Computed values

crystal	symmetry	case	functional	remark	result	expt.
ZnAl2O4 spinel	Fd-3m	titanium substitutional on zinc (Ti(Zn)), 1 out of 8	r2SCAN+D3(BJ)-ATM	-	computed widest band gap in the vicinity of the Fermi level 4.867 eV; computed gap between the highest occupied and lowest unoccupied levels 0.000 eV	-
Cs5BrF4	C2/m	-	r2SCAN+rVV10	-	average Cs Bader charge 0.87 e; average Br Bader charge -0.81 e; average F Bader charge -0.89 e	-
Ba2SnTe3 (barium tin telluride)	C2/c	pressure: 1.5 GPa	HSE06	-	V/N 38.8 Å3/atom	-
ordered ZnSnSb0.5As1.5	C2	at T = 300 K	r2SCAN+rVV10	-	median mean free path Λ of thermal energy carriers 230 nm; median vg of heat-carrying phonons 2.3 km/s; median τ of heat-carrying phonons 87 ps	-
MgZn3Hg2Te6 (magnesium zinc mercury telluride)	C2	-0.8% (001) biaxial strain	PBEsol	-	reciprocal of the direction-averaged inverse hole effective mass 0.151 m₀; energy difference ΔE with respect to the unstrained lattice 0.656 meV per atom; average in-plane stress (σxx + σyy)/2 (tensile > 0) -0.408 GPa	-
SbO2H5Cl6	C2/c	-	r2SCAN+rVV10	-	energy separation ΔE to the next valence band 0.01 eV	-
SrMo2O6	P21/c	-	r2SCAN	-	formation energy per atom -2.43 eV atom⁻¹	-
TaNb2VN4	P3m1	neutral V vacancy, 32-atom cell, from the pure elements	r2SCAN+D3(BJ)-ATM	-	ΔEf 4.22 eV	-
NbS2 (niobium sulfide)	P4_2/mnm	-	HSE06	-	computed band gap Eg 0.00 eV	NbS2 (2H, P63/mmc): band gap 0 eV (a metal, no gap)
Nb3CuC (niobium copper carbide)	Cmcm	-	r2SCAN	-	imaginary part of the interband dielectric function at 0.5 eV 51; imaginary part of the interband dielectric function at 0.75 eV 42; imaginary part of the interband dielectric function at 1 eV 34; imaginary part of the interband dielectric function at 1.25 eV 33; imaginary part of the interband dielectric function at 1.5 eV 30; imaginary part of the interband dielectric function at 2 eV 25	-
Mg3AgAu6 intermetallic	P2_1/m	-	r2SCAN	-	formation energy per atom -0.42 eV atom⁻¹	-
I-42d AgGaSe2(101) on I-42d CdSnP2(101)	-	-	HSE06	this method missed its lab check	valence band lineup (AgGaSe2 measured from CdSnP2) -0.12 eV; conduction band lineup (AgGaSe2 measured from CdSnP2) 0.08 eV	-
Sn3PoSe8	R-3m	119Sn nuclear gamma resonance (NGR) spectrum	r2SCAN+rVV10	-	Sn Mössbauer isomer shift with respect to CaSnO3 or SnO2 1.37 mm/s; quadrupolar splitting for Sn -0.05 mm/s; Vzz(Sn) 0.55 ×10²¹ V/m²; quadrupole asymmetry parameter for tin 0.53	-
AgAlSiO4	I-4	-	MACE-MPA-0 (machine-learned potential)	-	formation energy per atom -2.45 eV atom⁻¹	-
CuNb2Te4 (copper niobium telluride)	P3m1	-	r2SCAN+rVV10	-	mean Bader basin volume V_Bader of Cu 15.5 Å³; mean Bader basin volume V_Bader of Nb 16.3 Å³; mean Bader basin volume V_Bader of Te 31.6 Å³	-
TiMo2Al intermetallic	F-43m	-	r2SCAN	-	titanium 3d occupation number per atom 2.8; occupied Ti 3d band center relative to the Fermi level -2.13 eV; molybdenum 4d occupation number per atom 5.4; occupied Mo 4d band center relative to the Fermi level -2.51 eV; aluminum 3p occupation number per atom 2.4; occupied Al 3p band center relative to the Fermi level -3.08 eV	-
Cu3VTe3Se	R3m	-	r2SCAN	-	incompressibility 36 GPa	-
pyrochlore Tm2V2O7	-	-	HSE06	4f moments left out	max abs(m) in V atomic spheres 0.82 μB	-
K4OsO5 (potassium osmium oxide)	C2	-	r2SCAN	-	formation energy per atom -1.55 eV atom⁻¹	-
ZrPd5As (zirconium palladium arsenide)	P4/mmm	molybdenum substitutional on zirconium (Mo(Zr)), 1 out of 4	PBEsol	-	substitution energy 3.71 eV	-
Sr4TiRuO8	Cmmm	-	r2SCAN	-	formation energy per atom -2.86 eV atom⁻¹	-
melilite-type Sr2CdGe2OS6	-	-	revTPSS	-	formation energy per atom -1.28 eV atom⁻¹	-
layered LiNbO2	-	chlorine substitutional on oxygen (Cl(O))	HSE06	-	(1+/0) defect level above the top of the valence band 1.67 eV; (1+/0) defect level below the bottom of the conduction band 0.73 eV; (0/1−) defect level above the top of the valence band 2.14 eV	-
C15H10N2S	P-1	-	r2SCAN+rVV10	-	carbon 2p occupation number per atom 2.8; occupied C 2p band center relative to the valence band maximum -5.39 eV; hydrogen 1s occupation number per atom 0.7; occupied H 1s band center relative to the valence band maximum -6.57 eV; nitrogen 2p occupation number per atom 3.6; occupied N 2p band center relative to the valence band maximum -5.18 eV	-
Na3AsBr6	P2_1/c	-	r2SCAN+rVV10	-	average electron effective mass 1.30 m₀	-
matlockite-type SrClF	P4/nmm	-	r2SCANh	-	elastic constant C33 75.7 GPa; elastic constant C44 30.0 GPa; elastic constant C66 31.9 GPa	C33 76.8 GPa (ultrasonic and Brillouin scattering), C44 28.7 GPa (ultrasonic and Brillouin scattering), C66 31.5 GPa (ultrasonic and Brillouin scattering)
WTeS	P-3m1	-	r2SCAN+D4	-	largest principal value of the r2SCAN BTE lattice thermal conductivity tensor at 300 K 44.01 W/mK	-
B2 TiOs	Pm-3m	-	r2SCAN	-	transition temperature Tc calculated with μ* set to 0.10 0.00 K; transition temperature Tc calculated with μ* set to 0.16 0.00 K	-
CaEuFe4Si4	Cmmm	-	PBEsol+U+SOC	-	magnetic moment 0.89 Bohr magnetons per atom	-
Fe3Pt intermetallic	Cmcm	-	r2SCAN	-	Fe spin moment magnitude (with SOC) 3.04 μB; Pt spin moment magnitude (with SOC) 0.53 μB; net μ_spin (SOC) 9.29 μB per formula unit	-
ordered LaNi2In0.5Al0.5	P-3m1	-	r2SCAN	-	formation energy per atom -0.41 eV atom⁻¹	-
Th2S5 (thorium sulfide)	Pbcn	-	r2SCAN	-	computed lowest direct energy gap with spin–orbit effects 2.17 eV	-